{"formula": "BiAcO₂Se", "sg": "Cm, No. 8", "xc": "r²SCAN", "mean atomic volume [Å³ per atom]": 21.2}
{"formula": "Cd₂AuCsP₂", "sg": "C2/m, No. 12", "xc": "r²SCAN+rVV10", "mean atomic volume [Å³ per atom]": 27.2}
{"formula": "diamond cubic Si", "xc": "r²SCAN+rVV10", "mean atomic volume [Å³ per atom]": 20.0, "expt.": "volume = 20.02 Å³/atom (diffraction)"}
{"formula": "NbTeIBr2", "sg": "P2/c", "xc": "r²SCAN+rVV10", "mean atomic volume [Å³ per atom]": 32.1}
{"formula": "AlB2N3", "sg": "I-4m2", "case": "-0.8% biaxial strain in the (001) plane", "xc": "PBEsol", "mean atomic volume [Å³ per atom]": 7.2}
{"formula": "PrRbTe₂", "sg": "R3̄m, No. 166", "xc": "PBE", "mean atomic volume [Å³ per atom]": 40.7}
{"formula": "Hg₂AsCl", "sg": "Pmma, No. 51", "xc": "r²SCAN+D4", "mean atomic volume [Å³ per atom]": 29.3}
{"formula": "CsLi4Cl5", "sg": "Pmc21", "xc": "r²SCAN", "mean atomic volume [Å³ per atom]": 23.4}
{"formula": "Ba₂BC₃N₃", "sg": "R3m, No. 160", "xc": "r²SCAN", "mean atomic volume [Å³ per atom]": 18.6}
{"formula": "Nb₃K₃Si₂O₁₃", "sg": "P31c, No. 159", "xc": "r²SCAN+rVV10", "mean atomic volume [Å³ per atom]": 13.4, "expt.": "Nb3K3Si2O13 (P-62m): volume = 13.53 Å³/atom (diffraction)"}
{"formula": "Hf2CP", "sg": "P63/mmc", "xc": "PBEsol", "mean atomic volume [Å³ per atom]": 14.8}
{"formula": "Ta2Si3Te", "sg": "P4/nmm", "xc": "r²SCAN+rVV10", "mean atomic volume [Å³ per atom]": 17.1}